Cr2P4Pb3O16 (P41212, Z = 4, 293 K, diffraction) by measurement -> cell volume V 1321 Å³, or 13.21 Å³ per atom
TiFe2 (C14, P63/mmc, Z = 4) by measurement -> cell volume V 152.7 Å³, or 12.73 Å³ per atom
Fe7P11O38 (P63, Z = 2, 300 K, diffraction) by measurement -> cell volume V 1343 Å³, or 11.99 Å³ per atom
NdGa2 (P6/mmm, 3 atoms per cell, diffraction) by measurement -> cell volume V 68.06 Å³, or 22.69 Å³ per atom